With GFN1-xTB (tight binding), we obtain for 3R-MoS2 (remark: doubtful: it relaxed to a cell whose proportions differ from the given one's by over 8%) a lowest zone-center optical phonon frequency (negative if imaginary) of 239.9 cm^-1. With r2SCAN+rVV10, we obtain for Rb2MgUTe4 in #10 a plasma energy ħω_p of 1.13 eV, an RMS Fermi velocity of 2.56 ×10⁵ m/s, a ρλ of 126 ×10⁻¹⁶ Ω m², a lowest free-carrier plasma energy of 0.14 eV, a maximum plasma frequency of 1.88 eV and a ρλ along the most favorable axis of 53.5 ×10⁻¹⁶ Ω m². With r2SCAN+rVV10 shifted to the HSE06 gap, we obtain for C9H10Br2N2O3 in #2 a refractive index at 589 nm in a direction 33° from the a axis of 1.57, a n(589 nm) at 60° from the b axis of 1.82 and a n(589 nm) at 30° from the b axis of 1.92. With r2SCAN with HSE06 band edges, we obtain for a PtSn contact on InGaP2(001) (remark: this method failed its lab check) an Ec − EF at the interface of 0.95 eV and an EF − Ev at the interface of 0.78 eV. With PBEsol, we obtain for Sc4MoAl3 in #69 an average volume per atom of 19 Å³/atom. With r²SCAN, we obtain for NbV2Ru3 in #51 a Nb 4d partial density of states at the Fermi level per eV per Nb atom of 0.21, a V 3d partial density of states at the Fermi level per eV per V atom of 0.59 and a Ru 4d partial density of states at the Fermi level per eV per Ru atom of 0.23. Calculations on BaAlSn2 in #63 with r²SCAN yield a CIE 1976 lightness of 77, an a* of -1, a b* coordinate in CIELAB colour space of -2 and a CIELAB chroma C* of 3. With a dielectric-dependent hybrid + SOC, we obtain for the La0.5Bi0.5ScO3/SrHfO3 interface, pseudomorphic on NdScO3(001) a valence band lineup (first layer measured from the second layer) of 1.16 eV, a calculated energy gap of the first layer of 3.83 eV and a calculated energy gap of the second layer of 6.32 eV. Calculations on NiNb2O6 in #1 with r2SCAN+U yield a B/G ratio of 2.19, a vl of 6.93 km/s, a vt of 3.69 km/s, an average elastic wave velocity vm of 4.13 km/s, a TD of 546 K and a minimum lattice thermal conductivity of 1.6 W/(m·K). With HSE06, we obtain for CuGaTe2(110) on an AgInSe2(110) substrate (remark: not checked against measurements) a valence band lineup (film measured from the substrate) of 0.83 eV and a conduction band lineup (film measured from the substrate) of 1.15 eV. With r2SCAN+rVV10, we obtain for Ba8P4OF2 in I4/mmm an E_form of -2.0 eV/atom. With r²SCAN, we obtain for CsHoW2O8 in #164 a hole eff. mass (ab plane) of 4.5 mₑ and a hole effective mass along c of 4.1 mₑ. Calculations on MgFeSiO4 in #62 (evaluated at temperature T = 600 K) with r2SCAN+U yield a median group velocity of heat-carrying phonons along the direction of lowest thermal conductivity of 2.6 km/s and a median phonon lifetime (heat-carrying modes, minimum-κ direction) of 2.7 ps. Calculations on C2H7N3S2 in #2 (under 2 GPa pressure) with HSE06+D3(BJ) yield an average volume per atom of 9 Å³/atom. Calculations on BaLa2P in #166 with r2SCAN+rVV10 yield a saturation magnetization of 0.073 T and a spin polarization P at the Fermi energy of -1 %. With r²SCAN, we obtain for CsRb2ZnF6 in #14 a density of electronic states at εF of 0.67 per eV per atom. With MACE-MPA-0 (machine-learned potential), we obtain for MnFe3Co in #8 an average volume per atom of 11 Å³/atom. Calculations on Ca2CuAl7 in #115 with r²SCAN yield a principal EFG component Vzz at the Ca site of 0.95 ×10²¹ V/m², a η of the EFG at Ca of 0.49, a magnitude of the Ca quadrupole coupling constant of 0.934 MHz, a highest-frequency Ca NQR line of 0.195 MHz, a principal EFG component Vzz at the Cu site of -1.66 ×10²¹ V/m² and a η of the EFG at Cu of 0.00. Calculations on C8H9NO6 in Pc with r2SCAN+rVV10 yield a 2p orbital population per N atom (occupied states) of 3.6 and a barycentre of the filled part of the N 2p band referenced to the valence band edge Ev of -6.40 eV. As measured, unstrained SiC (3C (zinc blende), F-43m) has a highest zone-centre phonon of 797.5 cm⁻¹ (292 K, FTIR reflectance). Calculations on SiC in #24 (+0.5% (001) biaxial strain) with PBEsol (remark: without LO-TO splitting) yield a top zone-centre optical mode of 856 cm^-1. Calculations on YbMg2Bi2 in P-3m1 with r2SCAN+rVV10 yield an imaginary part of the interband dielectric function at 0.5 eV of 4.9, an imaginary part of the interband dielectric function at 0.75 eV of 4.7, an imaginary part of the interband dielectric function at 1 eV of 4.5, an imaginary part of the interband dielectric function at 1.25 eV of 4.6, an imaginary part of the interband dielectric function at 1.5 eV of 4.0 and an imaginary part of the interband dielectric function at 2 eV of 3.1. Calculations on NaSr2Cd2Sb3 in #62 with r2SCAN+rVV10 yield a principal EFG component Vzz at the Na site of 0.67 ×10²¹ V/m², a η of the EFG at Na of 0.16, a magnitude of the Na quadrupole coupling constant of 1.68 MHz and a highest-frequency Na NQR line of 0.846 MHz. With r²SCAN, we obtain for CsBe4(BO3)3 in Pnma a F_vib including zero-point energy at 50 K of 115 meV/atom, a F_vib including zero-point energy at 100 K of 114 meV/atom, a F_vib including zero-point energy at 200 K of 109 meV/atom, a F_vib including zero-point energy at 298 K of 99 meV/atom, a F_vib including zero-point energy at 600 K of 41 meV/atom and a F_vib including zero-point energy at 1000 K of -84 meV/atom. Calculations on COSe in R3m with optPBE-vdW yield a lowest zone-center optical phonon frequency (negative if imaginary) of 81.85 cm^-1. With rVV10, we obtain for DyHBr2 in #194 a maximum atom-resolved spin moment of 4.781 μ_B. Calculations on wurtzite GaP in #186 (+1.5% (11-20) biaxial strain) with PET-MAD-S 1.6 (machine-learned potential) yield an energy difference ΔE with respect to the unstrained lattice of 4.950 meV/atom and a mean in-plane stress σ∥ (positive = tensile) of 2.558 GPa. With r2SCAN+U, we obtain for the (100) face of orthorhombic FeGaO3 in #33 (3 O termination above Fe2Ga2O3) a surface energy σ of 1.7 J/m^2. Calculations on Li5AmO6 in #12 with r²SCAN yield a valence band effective density of states Nv at 300 K of 1.4e+20 cm⁻³, a spacing between the uppermost valence band and the next one of like spin of 0.82 eV and an energy offset to the valence-band maximum of the other spin channel of 0.60 eV. With PET-OMat-S (machine-learned potential), we obtain for a neutral Pt-on-Ag antisite in Pt2AgS3 in P-3m1 (36-atom cell, from the pure elements) an energy of formation of 1.0 eV. Calculations on GeSi3 in P-4m2 (at 600 K) with r²SCAN yield a frequency at 50% cumulative lattice thermal conductivity of 64 cm^-1 and a frequency at 90% cumulative lattice thermal conductivity of 167 cm^-1. With r²SCAN, we obtain for YZn2Sn2 in #63 a stiffness coefficient c44 of 39.5 GPa, a stiffness coefficient c55 of 50.7 GPa and a stiffness coefficient c66 of 40.4 GPa. With r2SCAN+rVV10, we obtain for SiO2(110) [I-42d]/Ta2O5(111) a shortest interatomic distance across the interface of 1.66 Å.